First-principles data

According to r²SCAN+rVV10, ZrIn2S3 in P21/m has a gap slope with pressure of -201 meV/GPa, a theoretical gap slope with log volume of 4.69 eV and a hydrostatic bulk modulus of 23.3 GPa.
According to optB88-vdW, post-perovskite IrCaO3 has an elastic constant C33 of 339 GPa, an elastic constant C44 of 64.7 GPa and an elastic constant C66 of 74.8 GPa.
According to r2SCAN, Al2Au2Ag in P4/mbm has a width of hyperbolic range of 0.00 eV and a mean interband ε2 from 800 to 2500 nm of 48.
At the r²SCAN+rVV10 with HSE06 band edges level, trigonal La2O3 (0001)/hexagonal SrAgP (0001) shows a valence offset (film less substrate) of -4.45 eV and a conduction offset (film less substrate) of -0.12 eV.
According to r²SCAN+rVV10 with HSE06 band edges, the 2D heterostructure MoSeS/MoSe2 has an electron barrier from the lower sheet into the upper of -0.497 eV.
At the r²SCAN+rVV10 level, Sr2MgBiSb in Cmc21 shows a mean on site force constant (Sr) of 59 N/m, a mean on site force constant (Mg) of 66 N/m, a mean on site force constant (Bi) of 77 N/m and a mean on site force constant (Sb) of 81 N/m.
At the r²SCAN+rVV10 level, Ag3MgBa2Sb4 in P-4m2 shows a unscreened plasma energy of free electrons of 4.14 eV, a least unscreened plasma energy over polarisations of 0.32 eV, a lowest plasmon of 11.28 eV, a sunlight absorbed by an opaque piece of 54 %, a daylight through a 10 nm film of 32 % and a width of hyperbolic range of 0.84 eV.
At the r2SCAN level, CuIrZr in Cmcm shows a mean Bader basin volume (Zr) of 13.2 Å³, a mean Bader basin volume (Ir) of 22.6 Å³ and a mean Bader basin volume (Cu) of 13.2 Å³.
At the a learned potential level, a-S-Si-Ge (10 at.% Si and 6 at.% Ge, balance S) shows a density of 1.948 g/cm³, a number density of 34.414 atoms/nm³ and a mean coordination of 2.327.
According to r2SCAN, RuMgP in P-62m has an interband ε2 (0.5 eV) of 47, an interband ε2 (0.75 eV) of 18, an interband ε2 (1 eV) of 18, an interband ε2 (1.25 eV) of 18, an interband ε2 (1.5 eV) of 18 and an interband ε2 (2 eV) of 15.
According to SOGGA11-X, InAl5As3P3 in P3m1 has a theoretical band gap of 3.2 eV.
At the r²SCAN+rVV10 level, ZrInCuTe3 in P21/m shows a mean Bader basin volume (Cu) of 15.1 Å³, a mean Bader basin volume (In) of 28.6 Å³, a mean Bader basin volume (Zr) of 15.0 Å³ and a mean Bader basin volume (Te) of 36.9 Å³.
According to r²SCAN+U, TiNiMg30O32 in P4/mmm has a formation energy of -3.0 eV/atom.
At the OFR2 level, In2NaAgS4 in I-42m shows a volume of 25 Å³/atom.
According to SCAN, InGaAt6 in C2 (remark: doubtful: it includes the strain energy of another functional's geometry) has a formation energy of -0.6 eV/atom.
According to HSE06, SnMgAg2S4 in I-4 has a theoretical least direct gap of 1.93 eV, a theoretical band gap with spin-orbit coupling of 1.92 eV and a theoretical least direct gap with spin-orbit coupling of 1.92 eV.
At the r²SCAN+rVV10 level, Ni2TaTeSe2 in P21/m shows a states at the Fermi level per eV per atom of its element (Ni 3d) of 0.66, a states at the Fermi level per eV per atom of its element (Ta 5d) of 0.32, a states at the Fermi level per eV per atom of its element (Te 5s) of 0.007, a states at the Fermi level per eV per atom of its element (Te 5p) of 0.29 and a states at the Fermi level per eV per atom of its element (Se 4p) of 0.28.
At the r2SCAN level, SnRh5Mg4 in P4/mmm shows a unscreened plasma energy of free electrons of 5.26 eV, a least unscreened plasma energy over polarisations of 4.09 eV, a lowest plasmon of 15.97 eV, a plasmonic quality −ε1/ε2 at 633 nm of 0.35, a sunlight absorbed by an opaque piece of 37 % and a daylight through a 10 nm film of 32 %.
At the r²SCAN+rVV10 level, TaS2 in R-3m shows a volume of 20 Å³/atom. In experiments on TaS2 (Fmm2), the volume is 35.06 Å³/atom (diffraction).
According to r²SCAN+rVV10 shifted to the HSE06 gap, Cs3Nd2SmS6 in C2/m has a refractive index at long wavelengths of 2.18, an electronic permittivity of 4.75, a refractive index at 589 nm of 2.29, a birefringence at long wavelengths of 0.075, a birefringence at 589 nm of 0.096 and a Abbe number of 14.
At the HSE06 level, Cu2La2O2SeS in P4mm shows an electronic permittivity of 6.23, a refractive index of 2.50, a birefringence of 0.171, a reflectance below the gap of 0.183 and an electronic polarisability of 21.3 Å³ per formula unit.
According to r²SCAN+rVV10, AuRb5As2 in P63/mmc has a mean Bader basin volume (Rb) of 32.1 Å³, a mean Bader basin volume (Au) of 36.1 Å³ and a mean Bader basin volume (As) of 49.8 Å³.
At the HISS level, InZn2Ba4(10-11) in R-3m (9.8 Å thick film) shows a theoretical band gap of 0.0 eV.
At the r2SCAN level, FeMn in P4/nmm shows an interband ε2 (3 eV) of 12 and an interband ε2 (5 eV) of 6.6.